When NpTe in Fm-3m, cubic is calculated with r2SCAN+rVV10, the real permittivity ε′ at 633 nm is -0.45 and the ε_2 at 633 nm is 8.3. We ran r2SCAN on Y3ZrO6 in R-3 and found that its shear modulus is 61.8 GPa, its Young's modulus is 163 GPa, its transverse contraction ratio is 0.32, its theoretical density is 5.21 g cm⁻³, its bulk modulus under hydrostatic loading is 152 GPa and its universal elastic anisotropy (A_U) is 0.31. We ran r2SCAN on amorphous Si82Y13Sc5 oxynitride with 38% N (remark: a learned potential made the glass) and found that its ΔE_f is -2.261 eV per atom. When Cu6ScO8 in Fm-3m, cubic is calculated with r2SCAN, the Weiss temperature θ_W is -138 K. When YFe2Si2 in I4/mmm, tetragonal is calculated with r2SCAN, the electronic density of states at the Fermi level N(E_F) is 0.27 per eV per atom. When FeB-type TiSi in Pnma is calculated with HSEsol, the volume per atom is 14 Å³ per atom. We ran HISS on HfSn3S6Se2 in Pm, monoclinic and found that its theoretical maximum bandgap in the neighbourhood of the Fermi energy is 0.740 eV and its theoretical electronic gap between occupied and empty levels is 0.740 eV. When In2Ga in I4/mcm, tetragonal is calculated with r2SCAN, the Ga 4p orbital occupancy per atom is 2.0 and the E_F-referenced center of mass of the occupied Ga 4p partial DOS is -3.95 eV. When coesite (SiO2) in C2/c, monoclinic is calculated with r2SCAN, the mean Si on-site force constant is 778 N/m and the mean O on-site force constant is 417 N/m. We ran r2SCAN+rVV10 on La2MnInSe5 in Cmc21, orthorhombic and found that its log-log slope of magnetic moment versus volume is 0.41 and its bulk modulus under hydrostatic loading is 56.4 GPa. We ran PBEsol on V2Ni3 in I4/mmm, tetragonal (with the lattice vectors of V2Pd3) (remark: without LO-TO splitting) and found that its ω_max(Γ) is 187 1/cm. We ran r2SCAN with HSE06 band edges on O vacancy in KNd(SO4)2·H2O in P21/c (site 4e at 0.3 0.54 0.53, in the growth that favours it most) and found that its formation energy for E_F in the middle of the band gap is 1.76 eV. When B2 ScPd is calculated with r2SCAN, the bulk modulus B is 122 GPa. When stannite-type Cu2ZnGeSe4 is calculated with r2SCAN, the theoretical density is 5.54 g cm⁻³, the energy relative to the most stable decomposition products is 8 meV atom⁻¹ and the cohesive energy per atom is 3.34 eV per atom. When Cu2ZnGeSe4 (I-42m) is measured, the density is 5.52 g/cm³ (stannite, X-ray). When C20H30Se in C2, monoclinic is calculated with r2SCAN+rVV10, the selenium electric field gradient (V_zz) is -58.0 ×10²¹ V/m² and the Se quadrupolar asymmetry parameter η_Q is 0.43. We ran r2SCAN on Y3PtAl3Sn2 in P-62m and found that its wavelength of the dip in R(λ) is 440 nm and its dip reflectivity R_dip is 47 %. When Zr2Pd4Cu3 in C2/m, monoclinic is calculated with r2SCAN (remark: metallic, and in good metals electrons carry most of the heat), the bulk/shear modulus ratio is 3.29, the P-wave velocity V_P is 4.89 km s⁻¹, the shear wave velocity is 2.28 km s⁻¹, the average sound speed v_avg is 2.56 km s⁻¹, the T_D is 308 K and the amorphous limit of the lattice thermal conductivity is 0.86 W m-1 K-1. We ran r2SCAN+U on Sr2NiRhO6 in P21/c and found that its magnitude of e²qQ/h at the Ni site is 0.886 MHz, its highest ν_NQR(Ni) is 0.476 MHz, its rhodium electric field gradient (V_zz) is -0.68 ×10²¹ V/m² and its Rh quadrupolar asymmetry parameter η_Q is 0.74. When a nickel atom occupying a bismuth lattice site (Ni_Bi) in Bi12SiO20 in I23, cubic (at the chemical potential limit most favorable to the defect) is calculated with r2SCAN with HSE06 band edges, the E_f(q = +1, E_F = E_VBM) is 1.73 eV, the E_f(q = 0, E_F = E_VBM) is 1.95 eV, the E_f(q = -1, E_F = E_VBM) is 3.14 eV, the E_f(q = -2, E_F = E_VBM) is 6.05 eV and the E_f(q = -3, E_F = E_VBM) is 9.28 eV. When Na3InP2 in Ibam, orthorhombic (ε_biax = -3% in the (001) plane) is calculated with r2SCAN+D3(BJ)-ATM, the volume per atom is 23 Å³ per atom. In the lab, unstrained Na3InP2 (P21/c) shows a volume of 22.15 Å³/atom (diffraction). When ScTi2Rh3 in P4/mmm, tetragonal is calculated with r2SCAN, the reflectance at 450 nm is 45 %, the reflectance at 550 nm is 44 %, the reflectance at 633 nm is 50 % and the reflectance at 650 nm is 51 %. When Gd3TaO7 in P-1, triclinic is calculated with r2SCAN, the NN Ta–O separation is 1.97 Å and the NN Gd–O separation is 2.22 Å. We ran r2SCAN+D3(BJ) on the (010) surface of Cd4HgSe2Te3 in R3m (4.5 Å film) and found that its surface electron affinity is 3.5 eV. When C8H12N6O6 in P21/c, monoclinic is calculated with r2SCAN+rVV10 shifted to the HSE06 gap, the refractive index at 589 nm for light polarized along a is 0.96, the refractive index at 589 nm for light polarized along b is 5.84 and the index of refraction at 589 nm for light polarized perpendicular to the ab-plane is 7.17. When Y2AgIn3 in Pmm2, orthorhombic is calculated with r2SCAN, the volume per atom is 24 Å³ per atom. When CaCuSi2 in Cmcm, orthorhombic is calculated with r2SCAN, the NN Cu–Si separation is 2.34 Å and the NN Ca–Cu separation is 3.06 Å. We ran MACE-MPA-0 (machine-learned potential) on MoMnIrNi in Pmmm and found that its lowest zone-center optical phonon frequency (negative if imaginary) is 125.8 1/cm. When Ni6OF11 in P1, triclinic is calculated with r2SCAN+U, the elastic constant C24 is -18.3 GPa, the elastic constant C25 is 0.9 GPa, the elastic constant C26 is -1.0 GPa, the elastic constant C34 is -18.5 GPa, the elastic constant C35 is -0.2 GPa and the elastic constant C36 is 1.6 GPa. When NbWTi4Si2C8 in Pm is calculated with PET-OMat-S (machine-learned potential), the E_form is 0.0 eV per atom. When CB electrons in MgAl2Te3Se in P1, triclinic is calculated with r2SCAN+SOC, the (S²σ/τ)_max at T = 300 K is 11 ×10¹⁰ W/(m K² s), the (S²σ/τ)_max at T = 600 K is 36 ×10¹⁰ W/(m K² s) and the (S²σ/τ)_max at T = 900 K is 65 ×10¹⁰ W/(m K² s). We ran HSE06+SOC on holes in YAgMo2O8 in C2/m and found that its (S²σ/τ)_max at T = 300 K is 12 ×10¹⁰ W/(m K² s), its (S²σ/τ)_max at T = 600 K is 18 ×10¹⁰ W/(m K² s) and its (S²σ/τ)_max at T = 900 K is 19 ×10¹⁰ W/(m K² s). We ran r2SCAN on TaPtGa in P63/mmc, hexagonal and found that its theoretical band gap with SOC is 0.00 eV.